DFT results

Calculations on ZnFeO2 (space group Fdd2) with r2SCAN+U+rVV10 yield a maximum on-site magnetic moment of 3.28 μB, a magnetic polarization J of 0.00 T and an energy gain of the FM state over the most stable alternative spin configuration of -73 meV per magnetic atom.
Calculations on CdThSe3 (space group Cmcm) with HSE06 yield a calculated smallest direct gap of 1.71 eV.
With HSE06, we obtain for LuAP (LuAlO₃) a calculated E_g of 7.76 eV.
Calculations on NiVO₃ (nickel vanadium oxide) (space group Cc) with r2SCAN+U yield a density of 5.36 g cm⁻³ and a ΔE vs. competing phases of 46 meV per atom.
Calculations on FeF3 (space group P63/mmc) with r2SCAN+U yield a density of 3.25 g cm⁻³ and a ΔE vs. competing phases of 152 meV per atom. Measurements on FeF3 (hexagonal) find a density of 3.52 g/cm³.
Calculations on CsB₂F₇ (space group Imm2) with PBE yield a calculated smallest direct gap of 7.64 eV.
Calculations on MnCo2 (space group I4/mmm) with PBE yield an E_f of 0.03 eV atom⁻¹.
With HSE06, we obtain for zinc-blende InSb (space group F-43m) a calculated E_g of 0.28 eV. Experiment gives InSb (F-43m) a band gap of 0.18 eV (cubic, 300 K).
Calculations on B2 RuAl with PBEsol yield a C44 of 136.7 GPa, an orientationally averaged unscreened plasma frequency of 7.858 eV, a direction-averaged resistivity scaling figure of merit (ρ_0λ) of 5.536 10⁻¹⁶ Ω m², a Voigt-Reuss-Hill Poisson ratio ν_VRH of 0.275, a longitudinal sound speed in the polycrystalline material of 6.821 km/s and an aggregate shear-wave velocity V_S of 3.798 km/s. In the lab, RuAl (Pm-3m) shows a Poisson's ratio of 0.28 (polycrystal, experimental column of Table 8).
With PBEsol, we obtain for intermetallic Mg₄GaBi (space group R3̄m) a unit-cell parameter a of 4.666 Å and a length of lattice vector c of 23.63 Å.
With HSE06, we obtain for Rb2AgAsCl6 (space group Fm-3m) a magnetic moment per atom of 0.00 μB per atom.
Calculations on Nb₂WB₂ (niobium tungsten boride) (space group Cmmm) with r2SCAN yield a density of 10.55 g cm⁻³, a ΔE vs. competing phases of 39 meV per atom, an E_coh of 7.29 eV atom⁻¹ and a density of states at the Fermi level of 0.28 per eV per atom.